PET-MAD-S 1.6 (machine-learned potential) gives a sheet of TiSnSe4 [P2/m] (4 layers) (remark: doubtful: it includes the strain energy of another functional's geometry) an energy of cleavage of 0.1 J/m2. CHGNet 0.3.0 (machine-learned potential) gives AlNTi2 MAX phase (under biaxial strain of +1% in the (0001) plane) a cell volume per atom of 13 Å3/atom. LAK gives bcc Nb an electronic density of states near the Fermi level (within about 0.2 eV) of 1.523 states/eV per atom, a Fermi velocity averaged over the Fermi surface of 5.473 10⁵ m/s, an orientationally averaged unscreened plasma frequency of 8.542 eV and a product of resistivity and electron mean free path, averaged over directions of 4.279 10⁻¹⁶ Ω m². Experiment gives it a plasma energy of 7.21 eV (from infrared Drude fit, optical) and a product of resistivity and mean free path of 3.72 10⁻¹⁶ Ω m² (the material constant of Mayadas et al.). r2SCAN predicts that LiO3Os [P6_322] has a formation energy from the elements of -1.5 eV atom⁻¹. PBE gives Al2As2InN [I-4m2] (under biaxial strain of +1% in the (001) plane) an energy difference ΔE with respect to the unstrained lattice of 1.516 meV/atom and an average in-plane stress (σ_xx + σ_yy)/2 (tensile > 0) of 1.225 GPa. r2SCAN+rVV10 gives LiBr3·2H2O [P2/m] a mass density of 2.76 g cm⁻³ and an energy of cohesion of 3.09 eV atom⁻¹. PBE predicts that AgAl3 [Cmmm] (remark: doubtful) has a Fermi velocity averaged over the Fermi surface of 10.81 10⁵ m/s. phonons alone in r2SCAN, at 300 K gives BaSi [Cmcm] an electron λ_mfp (300 K, r2SCAN) of 11.2 nm.